## Sr2ReNiO6 (I4/m, 20 atoms per cell, diffraction)
Measured results
volume of the conventional unit cell: 243.5 Å³